Calculated properties

Compound; Space group; Case; observed; Theory; Remark; Result
NiRh4Zn3; Pmmm; -; -; r2SCAN; -; states at the Fermi level 0.61 per eV per atom
SrPt2Zn2; P4/nmm; -; -; r2SCAN; -; "mean Bader basin volume (Sr) 17.8 Å³; mean Bader basin volume (Pt) 25.5 Å³; mean Bader basin volume (Zn) 14.0 Å³"
monoclinic Pb3(PO4)2; -; -; -; r²SCAN+rVV10; -; "rms displacement at 298 K (Pb, a) 0.101 Å; rms displacement at 298 K (Pb, b) 0.131 Å; rms displacement at 298 K (Pb, c) 0.142 Å; rms displacement at 298 K (P, a) 0.084 Å; rms displacement at 298 K (P, b) 0.104 Å; rms displacement at 298 K (P, c) 0.097 Å"
3R-MoS2; R3m, No. 160; -; volume 17.61 Å³/atom (diffraction); r²SCAN+rVV10; -; volume 18.0 Å³/atom
Sc4BiS2; Cmcm; -; -; r2SCAN; -; "shear modulus 44.8 GPa; Young's modulus 115 GPa; Poisson ratio 0.28; density 5.15 g/cm³; hydrostatic bulk modulus 87.5 GPa; universal anisotropy index 0.57"
orthorhombic SrIn4Ge2; Cmmm, No. 65; -; -; r2SCAN; -; states at the Fermi level 0.45 per eV per atom
tetragonal Cd3SeTe2; I4/mmm, No. 139; at 3 GPa; -; PET-OMat-S (machine-learned potential); -; volume 25.8 Å³/atom
amorphous Ta0.61Nb0.17Bi0.11Ge0.11O2.335; -; -; -; r²SCAN+rVV10; a learned potential made the glass; density 6.69 g/cm³
tetragonal CuCd2GaS4(102); I-42m, No. 121; -; -; r2SCAN; -; surface ionization energy 5.31 eV
amorphous As29Ge15Se56; -; -; -; r2SCAN; a learned potential made the glass; static dielectric constant 9.759
hexagonal Sc; P6_3/mmc, No. 194; -; -; r2SCAN; -; "electrons per atom (filled shells, Sc 3d) 1.9; band centre from the Fermi level (filled shells, Sc 3d) -0.90 eV"
rhombohedral Ba2LaSbO6; R-3, No. 148; Mg replacing La (Mg_La); -; r²SCAN with HSE06 band edges; -; "zero phonon line (electron capture at charge 0) 4.79 eV; relaxation energy (electron capture at charge 0) 1.17 eV; mean phonon energy (electron capture at charge 0) 47 meV; lower bound on the Huang Rhys factor (electron capture at charge 0) 24.6; classical barrier to nonradiative capture (electron capture at charge 0) 2.81 eV; emission peak if radiative (electron capture at charge 0) 3.63 eV"
rhombohedral K4MnBr6; R-3c, No. 167; -; -; r²SCAN+U+rVV10; -; "elastic constant (C11) 31.0 GPa; elastic constant (C12) 12.8 GPa; elastic constant (C13) 10.7 GPa; elastic constant (C33) 37.0 GPa; elastic constant (C44) 11.6 GPa; elastic constant (C14) 0.4 GPa"
I4/mcm CoSn2(101) on P63mc AlN(10-10), fit 3; -; -; -; r²SCAN+rVV10 with HSE06 band edges; this method failed a lab check: a barrier's change between two metals on one substrate; "electron barrier 3.12 eV; hole barrier 2.53 eV"
gallium nitride covered by a-Pr0.7Ba0.3O0.82N0.35; -; -; -; r2SCAN; a learned potential made the glass; "insulator density 5.534 g/cm³; insulator's optical permittivity 4.687"
KBiO2; C2/c; -; -; HSE06; -; calculated band gap 2.87 eV